First-principles data

Y4CoRu (C2/c); r2SCAN meta-GGA; enthalpy of formation -0.16 eV/atom
YbPt3B2 (P6/mmm, #191); TPSS; enthalpy of formation -0.62 eV/atom
lithium manganese hydroxysulfate (P2_1/c, #14); r²SCAN+U; enthalpy of formation -1.87 eV/atom
GaTaO3 (R-3); r²SCAN+rVV10; enthalpy of formation -2.35 eV/atom
TiNi3 (I4/mmm); r2SCAN meta-GGA (remark: doubtful: it includes the strain energy of another functional's geometry); enthalpy of formation -0.40 eV/atom; vs experiment: TiNi3 (P63/mmc): formation enthalpy -169 kJ/mol (by direct synthesis calorimetry)
EuMg2Sb2 (P-3m1, #164); DFT-LDA; enthalpy of formation -0.78 eV/atom
La3Pd2Pt2Ge4 (Immm); r2SCAN meta-GGA; enthalpy of formation -1.01 eV/atom
C20H24Cl4N2O4Pd (P-1); r²SCAN+rVV10; enthalpy of formation -0.34 eV/atom
Sc3Ru2RhGa3 (P-62m, #189); r2SCAN meta-GGA; enthalpy of formation -0.69 eV/atom
ScHfSi4 (Amm2, #38); r2SCAN meta-GGA; enthalpy of formation -0.55 eV/atom
Nb2WRh9 (P4/mmm); r2SCAN meta-GGA; enthalpy of formation -0.47 eV/atom
Pd3Sn2S2 (R-3m, #166); DFT-LDA; enthalpy of formation -0.58 eV/atom
La2PdPtGa2N2 (P2_1/m, #11); r2SCAN meta-GGA; enthalpy of formation -1.14 eV/atom
Na2PdNiH6 (P-3m1, #164); OFR2; enthalpy of formation -0.20 eV/atom
ordered Ti2In0.5Ga2.5 (P4/m, #83); r2SCAN meta-GGA; enthalpy of formation -0.45 eV/atom
Ba2Ir2Al7In (P2/m, #10); PET-OMat-S (machine-learned potential); enthalpy of formation -0.45 eV/atom
HfTiPt2Se6Te2 (P1, #1); SevenNet-l3i5 (machine-learned potential) (remark: doubtful: it includes the strain energy of another functional's geometry); enthalpy of formation -0.71 eV/atom
Tl3GaSb4 (P-43m, #215); r²SCAN+rVV10; enthalpy of formation 0.06 eV/atom
rubidium chlorate (R3m, #160); rVV10; enthalpy of formation -0.84 eV/atom; vs experiment: formation enthalpy -93.8 kcal/mol (298 K)
PrZn2Al2 (I4/mmm); r2SCAN meta-GGA; enthalpy of formation -0.50 eV/atom
TiRu3P2 (Pmc2_1, #26); DFT-LDA (remark: doubtful: it includes the strain energy of another functional's geometry); enthalpy of formation -0.82 eV/atom
HfMo3N2 (P4mm, #99); rSCAN (remark: doubtful: it includes the strain energy of another functional's geometry); enthalpy of formation -0.82 eV/atom
CaRhAl (Pnma, #62); r2SCAN meta-GGA; enthalpy of formation -0.70 eV/atom
VHfCN (I-4m2, #119); DFT (PBEsol); enthalpy of formation -1.05 eV/atom
Tl2(SeH)I (P2_1/m, #11); r²SCAN+rVV10; enthalpy of formation -0.42 eV/atom
HfZr2Ge2 (P3m1, #156); BLYP (remark: doubtful: it includes the strain energy of another functional's geometry); enthalpy of formation -0.20 eV/atom
Zn4O(PO4)2 (P2_1, #4); r2SCAN meta-GGA; enthalpy of formation -2.06 eV/atom
SrSn2Se4 (Fdd2, #43); MS2 (remark: it relaxed far from the starting structure); enthalpy of formation -0.88 eV/atom
MgZr2Cu (P4mm, #99); r2SCAN meta-GGA; enthalpy of formation -0.07 eV/atom
La2FeTe4 (I4/mmm, #139); r²SCAN+rVV10; enthalpy of formation -1.32 eV/atom
ZrTiZn (P4/nmm, #129); DFT-LDA (remark: doubtful: it includes the strain energy of another functional's geometry); enthalpy of formation -0.14 eV/atom
CoGa2VTe6 (P3m1, #156); r²SCAN+rVV10; enthalpy of formation -0.31 eV/atom